AlAuGa2Sr (space group Imm2, #44) by DFT-r2SCAN => energy above the convex hull 0.0 meV/atom, E_coh per atom 3.49 eV atom⁻¹, electronic density of states at the Fermi level N(E_F) 0.32 per eV per atom, unenhanced Sommerfeld coefficient γ 3.70 mJ/(mol K²), D_calc 7.14 g/cm³, ΔH_f (incl. SOC) -0.611 eV atom⁻¹
Sr2RhAu3In4 (space group P-4m2) by DFT-r2SCAN => energy above the convex hull 68 meV/atom, E_coh per atom 3.47 eV atom⁻¹, electronic density of states at the Fermi level N(E_F) 0.49 per eV per atom, unenhanced Sommerfeld coefficient γ 11.6 mJ/(mol K²), D_calc 9.11 g/cm³, ΔH_f (incl. SOC) -0.593 eV atom⁻¹
Ge2LaPd (space group Cmcm, #63) by DFT-r2SCAN => lattice vibrational entropy at 50 K 20.4 J/(mol K), lattice vibrational entropy at 100 K 60.4 J/(mol K), lattice vibrational entropy at 200 K 118.4 J/(mol K), lattice vibrational entropy at 298 K 156.0 J/(mol K), lattice vibrational entropy at 600 K 224.4 J/(mol K), lattice vibrational entropy at 1000 K 275.2 J/(mol K)
Al3BaNdO7 (space group Cmm2, #35) by r2SCAN, quasi-harmonic to first order, at constant pressure, with the electrons' part, if any => r2SCAN-calculated heat capacity Cp at 300 K 216 J/(mol K)
NbWAl (space group I4mm) by PBEsol+DMFT => Sommerfeld coefficient 3.312 mJ/(mol K²)
AgNiSe4 (space group P2/c, #13) by DFT-r2SCAN => energy above the convex hull 84 meV/atom, E_coh per atom 3.06 eV atom⁻¹, electronic density of states at the Fermi level N(E_F) 0.73 per eV per atom, unenhanced Sommerfeld coefficient γ 10.26 mJ/(mol K²), D_calc 6.23 g/cm³
FeS (space group P-6m2, #187), pressurized to 6 GPa by PBEsol+DMFT (remark: not the ground state) => Sommerfeld coefficient 29.38 mJ/(mol K²) [measured: FeS (P4/nmm): Sommerfeld coefficient = 5.1 mJ/(mol K²) (at a low temperature, from the heat capacity, on a single crystal)]
Cr3Fe (space group Cmcm, #63), under biaxial strain of -0.8% in the (001) plane by PBEsol+DMFT => Sommerfeld coefficient 45.80 mJ/(mol K²)
VTi3S4Te4 (space group P3m1) by PBEsol+DMFT => Sommerfeld coefficient 15.20 mJ/(mol K²)
N2WZn (space group P63mc, #186) by DFT-r2SCAN => lattice vibrational entropy at 50 K 4.4 J/(mol K), lattice vibrational entropy at 100 K 18.4 J/(mol K), lattice vibrational entropy at 200 K 47.6 J/(mol K), lattice vibrational entropy at 298 K 73.2 J/(mol K), lattice vibrational entropy at 600 K 131.2 J/(mol K), lattice vibrational entropy at 1000 K 179.2 J/(mol K)
beta-O3Te, pressurized to 6 GPa by DFT-r2SCAN => S(298.15 K) 58.20 J/(mol K) [measured: O3Te (R-3c) at ambient pressure: standard entropy = 63.48 J/(mol K) (298 K)]
HfInIrPd (space group F-43m, #216) by DFT-r2SCAN => energy above the convex hull 81 meV/atom, E_coh per atom 5.73 eV atom⁻¹, electronic density of states at the Fermi level N(E_F) 0.56 per eV per atom, unenhanced Sommerfeld coefficient γ 5.32 mJ/(mol K²), D_calc 14.23 g/cm³, ΔH_f (incl. SOC) -0.730 eV atom⁻¹
ordered Mo0.5W0.5Pt2 (space group C2/m, #12) by PBEsol+DMFT => Sommerfeld coefficient 4.593 mJ/(mol K²)
LaScZnAl (space group F-43m) by DFT-r2SCAN => energy above the convex hull 96 meV/atom, E_coh per atom 3.60 eV atom⁻¹, electronic density of states at the Fermi level N(E_F) 0.68 per eV per atom, unenhanced Sommerfeld coefficient γ 6.40 mJ/(mol K²), D_calc 4.94 g/cm³
Y11Cu4In9 (space group Cmmm) by DFT-r2SCAN => energy above the convex hull 3 meV/atom, E_coh per atom 3.98 eV atom⁻¹, electronic density of states at the Fermi level N(E_F) 0.62 per eV per atom, unenhanced Sommerfeld coefficient γ 35.0 mJ/(mol K²), D_calc 6.48 g/cm³
Na2O6SnTe (space group P21/c, #14) by DFT-r2SCAN => lattice vibrational entropy at 50 K 8 J/(mol K), lattice vibrational entropy at 100 K 41 J/(mol K), lattice vibrational entropy at 200 K 122 J/(mol K), lattice vibrational entropy at 298 K 192 J/(mol K), lattice vibrational entropy at 600 K 342 J/(mol K), lattice vibrational entropy at 1000 K 464 J/(mol K)